DFT results

DFT (r2SCAN) gives rhombohedral BaPtAuIn [No. 160] a permittivity at 633 nm (ε1) of -6.8 and a permittivity at 633 nm (ε2) of 8.4.

r2SCAN+rVV10 gives monoclinic C$_{13}$H$_{12}$O$_5$ [No. 4] a mean Bader basin volume (C) of 9.3 Å³, a mean Bader basin volume (H) of 6.3 Å³ and a mean Bader basin volume (O) of 15.6 Å³.

r2SCAN+rVV10 with HSE06 band edges gives a Ru(0001)/AlN(10−10) stack an electron barrier of 3.25 eV.

DFT (r2SCAN) gives tetragonal Zr$_2$MoNi [No. 123] a mean Bader basin volume (Zr) of 14.8 Å³, a mean Bader basin volume (Mo) of 21.5 Å³ and a mean Bader basin volume (Ni) of 18.8 Å³.

DFT (LDA) gives 3R-MoS2 [R3m] (remark: without LO-TO splitting) a highest zone-center phonon of 470 cm⁻¹. In the lab, MoS2 (P63/mmc) shows a highest zone-centre phonon of 470 cm⁻¹ (300 K, infrared reflectivity).

hybrid DFT (HSE06) gives tetragonal Zr$_2$As [No. 139] (constrained to the Ti$_2$As lattice) a lowest optical phonon at the zone centre (negative if imaginary) of 122.5 cm⁻¹.

DFT (r2SCAN) predicts that monoclinic YZnIn [No. 12] has a lattice constant a of 10.88 Å, a lattice constant b of 4.577 Å, a lattice constant c of 7.313 Å, a density of 6.604 g/cm³, a mean distance to the nearest neighbour of 2.785 Å and a β of the conventional cell of 132.0 °.

DFT (r2SCAN) gives the (001) surface of Mo5SiB2 [I4/mcm] a work function of 4.5 eV.